Calculated properties

* MgIrSn [#129]: DFT-r2SCAN mean atomic volume 19.5 Å³/atom
* MnFe8Co3Pd4 [#99]: DFT-PBEsol mean atomic volume 12.0 Å³/atom
* CrRh2Al8 [#71]: DFT-r2SCAN mean atomic volume 14.7 Å³/atom
* C14H24Si2 [#12]: PET-MAD-S 1.6+D3(BJ) (machine-learned potential) mean atomic volume 9.6 Å³/atom [measured: volume = 10.27 Å³/atom (173 K, diffraction)]
* HfCoP [P-6m2]: DFT-r2SCAN mean atomic volume 14.1 Å³/atom
* fluorite CdF2 [Fm-3m], -1.5% uniaxial strain along [111]: PET-MAD-S 1.6 (machine-learned potential) mean atomic volume 13.0 Å³/atom [measured: unstrained CdF2 (Fm-3m): volume = 13.03 Å³/atom (diffraction)]
* chalcopyrite Ga0.5Al0.5As [#122]: DFT-r2SCAN mean atomic volume 22.8 Å³/atom
* ordered W0.5Mo0.5Ge2 [#12]: PET-OMat-S (machine-learned potential) mean atomic volume 15.4 Å³/atom